Li2PdAg2 (P4/mmm)
functional: DFT (r2SCAN)
ρph(300 K) along the best-conducting direction (r2SCAN): 4.49 μΩ cm

iron(II) fluoride (001) on iron monosilicide (100)
functional: r2SCAN+rVV10
minimum distance across the interface d_min: 1.90 Å
interface dipole Δ: -0.73 eV

Ca₈Bi₅P (calcium bismuth phosphide) (I-4, #82)
functional: r2SCAN+rVV10
density of states at the Fermi level with spin-orbit coupling: 0.35 per eV per atom

Cs₂EuSnCl₆ (cesium europium tin chloride) (Fm-3m, #225)
functional: r2SCAN+rVV10
total magnetic moment per atom: 0.7 Bohr magnetons per atom

KEuW₂O₈ (potassium europium tungsten oxide) (C2/c, #15)
functional: DFT (r2SCAN)
Vzz(K): 0.63 ×10²¹ V/m²
K-site field-gradient asymmetry parameter: 0.60
magnitude of the K quadrupole coupling constant: 0.916 MHz
highest K NQR frequency: 0.484 MHz
Vzz(W): 31.4 ×10²¹ V/m²
W-site field-gradient asymmetry parameter: 0.76

F5 K2 Na1 O1 V1 (I4mm, #107)
functional: r2SCAN+U
effective mass of electrons in the (001) plane: 24 m_0
me*[001]: 17 m_0

Ge1 H3 K1 (P2₁/m, #11), Al_{Ge} center
functional: r2SCAN with HSE06 band edges
E(0/+1) - E_VBM: 1.94 eV
E_CBM - E(0/+1): 1.18 eV
E(−1/0) - E_VBM: 2.12 eV
E_CBM - E(−1/0): 0.99 eV

Ti6Ge5 (Ibam), (001) surface
functional: DFT (r2SCAN)
WF: 3.5 eV

Ba₃Lu₄O₉ (barium lutetium oxide) (R32, #155), (10-11) surface plane, terminated by 2 O, with Ba beneath
functional: DFT (r2SCAN)
specific surface energy: 1.4 J/m2

MoP₂ (molybdenum phosphide) (Cmc2₁, #36), at 3 GPa
functional: BEEF-vdW
calculated energy band gap: 0.0 eV
expt.: MoP2 (orthorhombic Cmc21) at ambient pressure: band gap = 0 eV (metallic, no gap)

intermetallic Pd₅ZnAl₆ (P2/m, #10)
functional: DFT (r2SCAN)
worst-axis ρ0λ: 13.0 ×10⁻¹⁶ Ω m²

YGdAl4 (F-43m)
functional: AM05+U
DOS within ~0.2 eV of EF: 0.556 states/eV per atom
spin polarization near EF: -20.29 %
highest spin magnetic moment among all atomic sites: 7.014 μB

YAgCr₂O₈ (yttrium silver chromium oxide) (I-4, #82), at 300 K
functional: DFT (r2SCAN)
size of cubic forces relative to harmonic forces in per cent for classical thermal motion: 14
percentage share of four-phonon interactions in the scattering of heat-conducting phonons: 12
percentage contribution of tunneling to thermal conductivity: 17

C3 N6 Pu2 (C2/m, #12)
functional: DFT (r2SCAN)
m*h,∥c: 1.1 m_0
hole eff. mass (b direction): 8.2 m_0

corundum-type Ti2O3 (R-3c), Au substituting for Ti, 6.25% Au
functional: PBEsol+DMFT
maximum dynamically screened moment of a d shell in the paramagnetic state: 0.564 μB
largest instantaneous d-shell moment m_inst: 1.411 μB

ordered In₀.₅Al₀.₅P₀.₅Sb₀.₅ (P2₁/m, #11), V_{Al}⁰ center, 32-atom cell
functional: DFT-PBEsol
avg. 1NN radial relaxation around the defect (+ outward, − inward): 0.044 Å
largest displacement magnitude among host-lattice atoms: 0.440 Å

intermetallic V₄Cr₃Ru (Pmmm, #47)
functional: DFT (r2SCAN)
cell volume per atom: 13 Å³ per atom

R-3m RbHoS2(0001) on I4/mmm SnF4(001)
functional: r2SCAN+rVV10
ideal work of separation: 0.589 J/m2
minimum distance across the interface d_min: 2.81 Å
interface dipole Δ: -5.39 eV

ZrTi₂Te (zirconium titanium telluride) (Cmcm, #63)
functional: DFT (r2SCAN)
elastic stiffness constant C44: 63.0 GPa
elastic stiffness constant C55: 50.7 GPa
elastic stiffness constant C66: 64.2 GPa

YNi2Zn9 (I41/amd)
functional: DFT (r2SCAN)
minimum nickel–zinc bond distance d_min: 2.48 Å
minimum yttrium–zinc bond distance d_min: 3.18 Å

Pd₂PtSe₄ (palladium platinum selenide) (Imma, #74)
functional: DFT (r2SCAN)
per-atom electron population of the occupied Pd(4d) states: 9.0
palladium 4d band centre (filled states only, Fermi level at zero): -3.38 eV
per-atom electron population of the occupied Pt(5d) states: 8.5
platinum 5d band centre (filled states only, Fermi level at zero): -4.36 eV
per-atom electron population of the occupied Se(4p) states: 4.3
selenium 4p band centre (filled states only, Fermi level at zero): -4.15 eV

PbZrO₃ (lead zirconium oxide) (Amm2, #38), (100) surface plane, terminated by half a plane of PbO, with ZrO₂ beneath, from the bulk band edges
functional: hybrid DFT (HSE06)
E_vac − E_CBM: 2.6 eV

intermetallic Mn₂VAl (Fm-3m, #225), v_{Mn}⁰ center, Mn-rich
functional: DFT (r2SCAN)
unrelaxed formation energy E_f: 2.07 eV
ΔM_tot: -4.2 μB

Li₅CrBr₈ (lithium chromium bromide) (Cmmm, #65)
functional: r2SCAN+U
Cr atomic magnetic moment μ(Cr): 2.93 μB

Sc₅TiN₆ (scandium titanium nitride) (C2/m, #12)
functional: anisotropic Eliashberg theory in r2SCAN
anisotropic Eliashberg Tc (r2SCAN): 0.0 K

CrSe₂ (chromium selenide) (R-3m, #166)
functional: r2SCAN+rVV10+SOC
DOS within ~0.2 eV of EF: 0.537 states/eV per atom
highest spin magnetic moment among all atomic sites: 2.853 μB
largest single-atom μ_orb (magnitude): 0.018 μB

Ni4Pt5Zn (P4/mmm)
functional: DFT (r2SCAN)
plasma energy: 6.10 eV
rms electron group velocity at EF: 4.92 ×10⁵ m/s
product of resistivity and mean free path: 8.26 ×10⁻¹⁶ Ω m²
minimum unscreened plasma frequency: 5.17 eV
ωp,max: 6.51 eV
resistivity × MFP along the best axis: 6.81 ×10⁻¹⁶ Ω m²

amorphous Ga0.6Al0.4O1.09N0.27 on Si
functional: DFT (r2SCAN)
remark: a learned potential made the glass; this method failed its lab check
density of the dielectric: 4.060 g/cc
high-frequency dielectric constant of the insulator: 3.315

film of Si₃Ge (112) [diamond structure (110)] on copper(I) sulfide (100)
functional: r2SCAN+rVV10 with HSE06 band edges
valence-band offset (Si₃Ge minus Cu₂S): 0.37 eV
conduction-band offset (Si₃Ge minus Cu₂S): -0.12 eV

Am4 B3 La1 O10 (Cm, #8)
functional: DFT (r2SCAN)
La atomic magnetic moment μ(La): 0.03 μB

CuAlTeS (Cc), Te vacancy, in the growth that favours it most
functional: r2SCAN with HSE06 band edges
E_form at the VBM (q = +2): 1.21 eV
E_form at the VBM (q = +1): 2.43 eV
E_form at the VBM (q = 0): 2.52 eV
E_form at the VBM (q = -1): 3.75 eV

NaCeTi₂O₆ (sodium cerium titanium oxide) (Pmn2₁, #31)
functional: r2SCAN+U shifted to the HSE06 gap
calculated offset of the absorption onset above the band gap: 0.04 eV
E_onset (direct absorption, α = 10/μm): 4.46 eV
α_direct at λ = 589 nm: 3.9 per μm
ideal solar conversion efficiency of a 0.5 micron thick PV cell without phonon-assisted absorption: 22.6 %